Calculated properties

Q: What does r²SCAN give for iridarsenite (IrAs2)?
A: The average volume per atom is 17.6 A^3/atom.
When IrAs2 (P21/c) is measured, the volume is 17.34 Å³/atom (diffraction).

Task: estimate the HSE12s result for orthorhombic Ta5Pt in Cmmm, no. 65.
Answer: average volume per atom 17.4 A^3/atom